First-principles data

compound & symmetry & case & method & volume per atom [Å^3/atom] & expt. \\
\hline
BaAg5Al2 & Immm & - & r2SCAN meta-GGA & 21.7 & - \\
orthorhombic TiCrAu$_{10}$ & Pmmm, no. 47 & (1+1) SL & DFT (PBEsol) & 16.7 & - \\
Ba2Na2Te2Se & C2/m & - & PET-OMat-S (machine-learned potential) & 38.8 & - \\
hexagonal Ag$_3$Si & P6$_3$/mmc, no. 194 & - & r²SCAN-L & 17.1 & - \\
Sc4PdPt3 & R-3m & - & DFT (PBEsol) & 17.4 & - \\
monoclinic Rh$_2$SnGe & P2$_1$/c, no. 14 & - & r2SCAN meta-GGA & 16.8 & - \\
PtPo & R-3m & - & r²SCAN+rVV10 & 24.8 & - \\
trigonal TlPbRhF$_6$ & P$\bar{3}$1c, no. 163 & - & r2SCAN meta-GGA & 18.9 & - \\
cristobalite-type GeO$_2$ & P4$_1$2$_1$2, no. 92 & uniaxially strained by +0.75% along [100] & HISS & 15.8 & unstrained GeO2 (P42/mnm): volume = 9.26 Å³/atom (diffraction) \\
trigonal Mg$_4$Ga$_3$ & P$\bar{3}$, no. 147 & - & r2SCAN meta-GGA & 19.5 & - \\
Ti3AsO2 & P-3m1 & - & OFR2 & 11.8 & - \\
hexagonal Ti$_4$MoC$_3$N$_2$ & P6$_3$/mmc, no. 194 & - & r2SCAN meta-GGA & 9.9 & - \\